Simulation summary

Q: What does r²SCAN give for hexagonal dieuropium trioxide?
A: The bulk modulus B0 is 132 GPa.
When Eu2O3 (cubic C-type, Ia-3) is measured, the bulk modulus is 145 GPa (powder, angle-dispersive XRD).

Task: estimate the PBEsol result for LiYAuIn (space group F4̄3m).
Answer: bulk modulus B0 84 GPa

Q: What does MACE-MPA-0 (machine-learned potential) give for Nb₄CoPt₃Al₄ (space group Pm)?
A: The bulk modulus B0 is 194 GPa.

Q: What does LDA give for K2CdGe (space group Cmcm)?
A: The bulk modulus B0 is 22 GPa.

Task: estimate the HSE06 result for Hf₂Si (dihafnium silicide) (space group I4/mcm).
Answer: bulk modulus B0 148 GPa

Q: What does r²SCAN give for Ta4Ru5Zn (space group P4/mmm)?
A: The bulk modulus B0 is 245 GPa.

Task: estimate the r2SCAN+U result for K₂V₃O₈ fresnoite.
Answer: bulk modulus B0 42 GPa

Task: estimate the PBEsol result for VCrCo₂Si₂ (space group P2₁/m).
Answer: bulk modulus B0 216 GPa